crystal  space group  system  method  result  experiment
Sc4PdPt2Zn  R-3m  -  PBEsol+SOC  temperature coefficient of resistivity at 300 K 0.35 % per K; electrical resistivity at 77 K 8.9 μΩ·cm; electrical resistivity ρ at 300 K of a 8 nm wire oriented along the most favourable of the three axes 55 μΩ·cm; current-weighted MFP at 300 K 3.7 nm; τ_Drude (300 K) 7.6 fs; electron thermal conductivity k_e at 300 K (WF law) 18 W/m·K  -
TiFe  Pm-3m  -  LDA  total magnetic moment per atom 0.00 μ_B/atom  -
PbCu2O2  C2/c  single point on the r2SCAN geometry  B3LYP  computed E_gap 2.11 eV  band gap 1.7 eV (powder, optical measurement)
Ba3Y4O9  R32  barium 3d core state, reference: barium, in space group 229  r²SCAN  E_B measured from E_VBM 778.38 eV; core-level binding energy shift -2.12 eV; initial-state contribution to the core-level shift -3.90 eV; screening correction to the initial-state core-level shift 1.78 eV  -
LaAlTiSnO6  R3  -  r²SCANh  total magnetic moment per atom 0.00 μ_B/atom  -
Ba2SrPbS4  P2/m  -  PET-MAD-S 1.6+D3(BJ) (machine-learned potential)  E_f -2.10 eV per atom  -
Rb2BaMnI6  R-3  -  r²SCAN+U+rVV10  modulus of the barium nuclear quadrupole coupling e²Qq/h 21.7 MHz; highest zero-field quadrupole resonance frequency of the Ba nuclei 10.8 MHz; EFG V_zz (Mn) 0.28 ×10²¹ V/m²; EFG asymmetry (Mn) 0.00; modulus of the manganese nuclear quadrupole coupling e²Qq/h 2.23 MHz; highest zero-field quadrupole resonance frequency of the Mn nuclei 0.669 MHz  -
SrZrSi2O7  C2  -  r²SCAN  average volume of strontium atoms by Bader partitioning 16.6 Å^3; average volume of zirconium atoms by Bader partitioning 10.4 Å^3; average volume of silicon atoms by Bader partitioning 2.8 Å^3; average volume of oxygen atoms by Bader partitioning 15.6 Å^3  -
MgNiAl4O8  R3m  -  r²SCAN+U  modulus of elasticity in shear 109 GPa; E-modulus 278 GPa; ν 0.28; theoretical density 4.03 g cm⁻³; B 208 GPa; universal elastic anisotropy index 0.68  -
MgSc3O  Pm-3m  neutral O vacancy (VO), 40-site supercell, all Δμ = 0 relative to the elemental phases  SevenNet-l3i5 (machine-learned potential)  defect formation enthalpy ΔH_f 6.54 eV  -
Ba2In17  R-3m  -  r²SCAN  computed E_gap 0.00 eV  -
monoclinic MgB12C2  -  -  r²SCAN  E_f -0.19 eV per atom  -
TaSi2  Cmcm  -  PBEsol  lowest Γ-point phonon frequency excluding acoustic modes (imaginary reported as negative) 71.98 cm^-1  -
3R-MoSe2  -  -  r²SCAN  powder d_eff 9.87 pm/V; maximum SHG coefficient d for parallel pump and harmonic polarizations 19.2 pm/V; Miller's rule coefficient Δ 0.006 pm/V  -
SmPN2  Pmmn  -  a thermal average over PBEsol's bands (fitted to HSE06's)  hole conductivity effective mass (HSE06 bands) 0.697 m₀  -
Cd5ZnSTe5  P3m1  -  r²SCAN0  computed width of the largest electronic gap close to E_F 2.056 eV; computed HOMO-LUMO gap 2.056 eV  -
TaNbAsP  Pmm2  -1% (001) biaxial strain  HSE06  mean atomic volume 16.2 Å^3/atom  -
GeAt2  R-3m  -  r²SCAN+rVV10  average volume of germanium atoms by Bader partitioning 20.6 Å^3; average volume of astatine atoms by Bader partitioning 46.7 Å^3  -
KCN  R3m  -  r²SCAN  bulk elastic modulus 21 GPa  KCN (cubic, Fm-3m): bulk modulus 14.3 GPa (single crystal, 298 K, derived from single-crystal elastic constants)
Y2ScGa  P4/mmm  -  r²SCAN  N_4d(E_F) of Y in states/(eV·Y atom) 0.58; N_3d(E_F) of Sc in states/(eV·Sc atom) 0.58; N_4s(E_F) of Ga in states/(eV·Ga atom) 0.013; N_4p(E_F) of Ga in states/(eV·Ga atom) 0.24  -
Pt7Ge3Si  P-6m2  -  BLYP  density of states N(E) averaged over approximately E_F ± 0.4 eV 0.373 states/eV per atom  -
BaIrGa3  Cmcm  -  r²SCAN  total magnetic moment per atom 0.00 μ_B/atom  -
CaF2-type NiSi2  -  shear strain of +2.25% between the [110] and [001] directions  LDA  lowest Γ-point phonon frequency excluding acoustic modes (imaginary reported as negative) 304.2 cm^-1  -
Cu2CdSnTe3S  Cm  -  r²SCAN  lattice thermal conductivity along the a axis at 300 K from the Boltzmann transport equation with r2SCAN 4.38 W/m·K; phonon thermal conductivity along b at 300 K from r²SCAN Boltzmann transport calculations 3.96 W/m·K; c-axis phonon thermal conductivity κ_ph at T = 300 K (Boltzmann transport equation, r²SCAN meta-GGA) 3.72 W/m·K; κ-weighted median phonon MFP (r2SCAN, BTE, 300 K) 106.2 nm; isotopically pure average lattice thermal conductivity at 300 K (r2SCAN, BTE) 3.95 W/m·K; four-phonon contribution to the total scattering rate of heat-carrying phonons at 300 K (BTE, r2SCAN) 15.2 %  -